With PBEsol, we obtain for Ge₃S₂Se₂Sn₃Te₂ [Cm, #8] a volume of 24.8 Å³/atom.
Calculations on BiGeLiSe₃ [P3m1, #156] with r2SCAN yield a volume of 24.0 Å³/atom.
Calculations on Cu₇Ge [Fm3̄m, #225] with PET-OMAD-S (machine-learned potential) yield a volume of 11.8 Å³/atom.
With HSE06, we obtain for Al₂C₂CrTa₃ [P3m1, #156] (ε_biax = +1% in the (0001) plane) a volume of 13.6 Å³/atom.
Calculations on CuFe(PO4)2 [P21/m] with r²SCAN+U yield a volume of 12.0 Å³/atom.
With PBEsol, we obtain for Fe₂O₉RuSr₃ [P3̄m1, #164] a volume of 11.4 Å³/atom.
With r2SCAN, we obtain for CuNiRhTa [I4̄m2, #119] a volume of 13.2 Å³/atom.
With r2SCAN, we obtain for P₃Sc₄Se [Pm3̄m, #221] a volume of 19.1 Å³/atom.
With r2SCAN, we obtain for CeYCu2O2Te2 [P4mm] a volume of 19.3 Å³/atom.
With PBE0, we obtain for C₂Cs₂F₂O₆Pb₃Po [R3m, #160] a volume of 22.6 Å³/atom.
With SevenNet-0+D3(BJ) (machine-learned potential), we obtain for As₂S₃ [C2/m, #12] a volume of 21.2 Å³/atom. When As2S3 (P21/c) is measured, the volume is 23.14 Å³/atom (diffraction).
With r2SCAN, we obtain for CaAg2S2 [P-3m1] (at 10 GPa) a volume of 18.5 Å³/atom.
With r²SCAN+rVV10, we obtain for Cs2CuScBr6 [Fm-3m] a volume of 30.1 Å³/atom.
Calculations on AgCsPo [P4/nmm, #129] with r2SCAN yield a volume of 38.6 Å³/atom.
With r2SCAN, we obtain for Al₂Ca₃Ga₉ [Immm, #71] a volume of 19.5 Å³/atom.
With PET-OMAD-S (machine-learned potential), we obtain for Ba₃OS₄Si [R3m, #160] (external pressure of 0.5 GPa) a volume of 26.9 Å³/atom.
With r²SCAN+rVV10, we obtain for AgI₆Pa [C2/m, #12] a volume of 39.8 Å³/atom.
With PET-MAD-S 1.6 (machine-learned potential), we obtain for Ag₂Ca₃Ga [P4/mmm, #123] a volume of 24.7 Å³/atom.
With PBEsol, we obtain for CuGdSTe [R3̄m, #166] (-0.5% [0001] uniaxial strain) a volume of 23.0 Å³/atom.
Calculations on As₃Ni₅Rb [Cmcm, #63] with r2SCAN yield a volume of 15.4 Å³/atom.
With r2SCAN, we obtain for Nb₃S [Pm3̄n, #223] a volume of 16.1 Å³/atom.
With vdW-DF, we obtain for H4CdO2F2 [C2/m] a volume of 10.6 Å³/atom.
With r²SCAN+U, we obtain for Ag4MnCl7 [P1] a volume of 22.2 Å³/atom.
Calculations on L10 FeNi [P4/mmm, #123] (+3% [100] uniaxial strain) with MACE-MPA-0 (machine-learned potential) (remark: not the ground state) yield a volume of 11.6 Å³/atom. Experiment gives unstrained FeNi (P4/mmm) a volume of 11.49 Å³/atom (diffraction).
Calculations on Bi₂NbRh₂Sc [Pmn2₁, #31] with r2SCAN yield a volume of 21.2 Å³/atom.
Calculations on Pd₅Pt₆Ta [Immm, #71] with r2SCAN yield a volume of 15.2 Å³/atom.
With r²SCAN+rVV10, we obtain for C₂₈H₂₂N₄O₂ [P1̄, #2] a volume of 9.5 Å³/atom.
With PBEsol, we obtain for Ge₅S₃Te₂ [Immm, #71] a volume of 21.7 Å³/atom.
With r2SCAN, we obtain for Fe₂MnNb₂Si [Cmcm, #63] a volume of 13.4 Å³/atom.
Calculations on CsF₆OsRb [P312, #149] with r2SCAN yield a volume of 23.3 Å³/atom.
Calculations on IrTaTi₂ [Ama2, #40] with r2SCAN yield a volume of 16.1 Å³/atom.
Calculations on HfRb₂S₆Y₂ [C2/m, #12] with r²SCAN+rVV10 yield a volume of 27.8 Å³/atom.